When W2NiB2 in Immm is calculated with r2SCAN, the electron phonon coupling lambda is 0.27, the three lowest branches share of lambda is 33 %, the superconducting temperature is 0.00 K, the superconducting temperature anisotropic is 0.00 K, the Sommerfeld coefficient with phonon enhancement is 4.6 mJ/(K² mol of formula units) and the states of both spins at Fermi level is 0.31 per eV per atom.
When NiAs-type NiBi in P63/mmc is calculated with PBEsol + SOC, the electron phonon coupling lambda is 0.36, the three lowest branches share of lambda is 35 %, the superconducting temperature is 0.00 K, the superconducting temperature anisotropic is 0.14 K, the Sommerfeld coefficient with phonon enhancement is 4.6 mJ/(K² mol of formula units) and the states of both spins at Fermi level is 0.71 per eV per atom. Experiment gives NiBi (P63/mmc) a superconducting temperature of 4.3 K.
When U2Ti in P6/mmm, no. 191 is calculated with PBEsol + SOC, the electron phonon coupling lambda is 0.58, the three lowest branches share of lambda is 60 %, the superconducting temperature is 1.3 K, the superconducting temperature anisotropic is 1.8 K, the superconducting temperature by McMillan's formula is 1.6 K and the superconducting temperature by Allen and Dynes formula is 1.7 K.
We ran r2SCAN on Ti5CN4 in Immm, no. 71 and found that its electron phonon coupling lambda is 0.65, its three lowest branches share of lambda is 26 %, its superconducting temperature is 7.8 K, its superconducting temperature anisotropic is 8.1 K, its superconducting temperature by McMillan's formula is 8.6 K and its superconducting temperature by Allen and Dynes formula is 8.9 K.
When La3Ni4Si4 in Immm, no. 71 is calculated with r2SCAN, the electron phonon coupling lambda is 0.61, the three lowest branches share of lambda is 22 %, the superconducting temperature is 2.5 K, the superconducting temperature anisotropic is 2.6 K, the superconducting temperature by McMillan's formula is 2.8 K and the superconducting temperature by Allen and Dynes formula is 2.9 K. Measurements on La3Ni4Si4 (Immm) find a superconducting temperature of 1 K.
We ran r2SCAN on BaCuIn2Ge in I4mm, no. 107 and found that its electron phonon coupling lambda is 0.34, its three lowest branches share of lambda is 25 %, its superconducting temperature is 0.00 K, its superconducting temperature anisotropic is 0.00 K, its Sommerfeld coefficient with phonon enhancement is 4.7 mJ/(K² mol of formula units) and its states of both spins at Fermi level is 0.30 per eV per atom.
When 2H-silver nickel oxide in P6_3/mmc, no. 194 is calculated with PBEsol, the electron phonon coupling lambda (carriers by spin, minority) is 1.29 and the transport electron phonon coupling (carriers by spin, minority) is 1.15.
We ran r2SCAN on Nb10Si6C in P-31m, no. 162 and found that its electron phonon coupling lambda is 0.47, its three lowest branches share of lambda is 9 %, its superconducting temperature is 1.3 K, its superconducting temperature anisotropic is 1.4 K, its superconducting temperature by McMillan's formula is 1.5 K and its superconducting temperature by Allen and Dynes formula is 1.5 K.
We ran r2SCAN on Ti5S4 in I4/m, no. 87 and found that its electron phonon coupling lambda is 0.78, its three lowest branches share of lambda is 20 %, its superconducting temperature is 9.2 K, its superconducting temperature anisotropic is 10 K, its superconducting temperature by McMillan's formula is 9.7 K and its superconducting temperature by Allen and Dynes formula is 10 K.
We ran r2SCAN on MoNiP2 in P6_3/mmc, no. 194 and found that its electron phonon coupling lambda is 0.25, its three lowest branches share of lambda is 33 %, its superconducting temperature is 0.00 K, its superconducting temperature anisotropic is 0.00 K, its Sommerfeld coefficient with phonon enhancement is 3.1 mJ/(K² mol of formula units) and its states of both spins at Fermi level is 0.26 per eV per atom.
When CaAuSn in Imm2, no. 44 is calculated with PBEsol + SOC, the electron phonon coupling lambda is 0.27, the three lowest branches share of lambda is 35 %, the superconducting temperature is 0.00 K, the superconducting temperature anisotropic is 0.00 K, the Sommerfeld coefficient with phonon enhancement is 2.7 mJ/(K² mol of formula units) and the states of both spins at Fermi level is 0.30 per eV per atom.
We ran r2SCAN on In2Ti5N3 in R-3m and found that its electron phonon coupling lambda is 0.53, its three lowest branches share of lambda is 7 %, its superconducting temperature is 3.1 K, its superconducting temperature anisotropic is 4.8 K, its superconducting temperature by McMillan's formula is 3.5 K and its superconducting temperature by Allen and Dynes formula is 3.6 K.
When Sc4C2SbSe in P-6m2 is calculated with PBEsol + SOC, the electron phonon coupling lambda is 0.35, the three lowest branches share of lambda is 74 %, the superconducting temperature is 0.00 K, the superconducting temperature anisotropic is 1.8 K, the Sommerfeld coefficient with phonon enhancement is 6.0 mJ/(K² mol of formula units) and the states of both spins at Fermi level is 0.23 per eV per atom.
When Sb2AsTe in R-3m, no. 166 is calculated with PBEsol + SOC, the electron phonon coupling lambda is 1.09, the three lowest branches share of lambda is 33 %, the superconducting temperature is 6.6 K, the superconducting temperature anisotropic is 6.9 K, the superconducting temperature by McMillan's formula is 6.3 K and the superconducting temperature by Allen and Dynes formula is 6.8 K.
We ran r2SCAN on Zr5ZnSb3 in P6_3/mcm, no. 193 and found that its electron phonon coupling lambda is 0.24, its three lowest branches share of lambda is 7 %, its superconducting temperature is 0.00 K, its superconducting temperature anisotropic is 0.00 K, its Sommerfeld coefficient with phonon enhancement is 10 mJ/(K² mol of formula units) and its states of both spins at Fermi level is 0.39 per eV per atom.
We ran r2SCAN on B2 TiOs in Pm-3m and found that its electron phonon coupling lambda is 0.09, its three lowest branches share of lambda is 33 %, its superconducting temperature is 0.00 K, its superconducting temperature anisotropic is 0.00 K, its Sommerfeld coefficient with phonon enhancement is 0.84 mJ/(K² mol of formula units) and its states of both spins at Fermi level is 0.16 per eV per atom. Measurements on it find a superconducting temperature of 0.46 K (B2).
We ran r2SCAN on TaN in P-62m and found that its electron phonon coupling lambda is 0.12, its three lowest branches share of lambda is 27 %, its superconducting temperature is 0.00 K, its superconducting temperature anisotropic is 0.00 K, its Sommerfeld coefficient with phonon enhancement is 0.43 mJ/(K² mol of formula units) and its states of both spins at Fermi level is 0.08 per eV per atom. When it is measured, the superconducting temperature is 1.8 K (ε, hexagonal).
We ran r2SCAN on AuCu3-type LaPb3 and found that its electron phonon coupling lambda is 0.88, its three lowest branches share of lambda is 33 %, its superconducting temperature is 3.7 K, its superconducting temperature anisotropic is 3.8 K, its superconducting temperature by McMillan's formula is 3.8 K and its superconducting temperature by Allen and Dynes formula is 4.0 K. In experiments on it, the superconducting temperature is 4.05 K (Cu3Au type).
We ran PBEsol on hexagonal close-packed nickel and found that its electron phonon coupling lambda (carriers by spin, minority) is 0.51 and its transport electron phonon coupling (carriers by spin, minority) is 0.57.
We ran r2SCAN on LaCuGe2 in Cmcm, no. 63 and found that its electron phonon coupling lambda is 0.40, its three lowest branches share of lambda is 26 %, its superconducting temperature is 0.21 K, its superconducting temperature anisotropic is 0.26 K, its superconducting temperature by McMillan's formula is 0.25 K and its superconducting temperature by Allen and Dynes formula is 0.25 K.
We ran PBEsol + SOC on C40 tantalum digermanide and found that its electron phonon coupling lambda is 0.51, its three lowest branches share of lambda is 25 %, its superconducting temperature is 1.4 K, its superconducting temperature anisotropic is 1.5 K, its superconducting temperature by McMillan's formula is 1.6 K and its superconducting temperature by Allen and Dynes formula is 1.6 K. Experimentally, it has a superconducting temperature of 1.93 K (C40, bulk specimen).
We ran PBEsol on ScFe4Al8 in I4/mmm, no. 139 and found that its electron phonon coupling lambda (carriers by spin, minority) is 0.32 and its transport electron phonon coupling (carriers by spin, minority) is 0.29.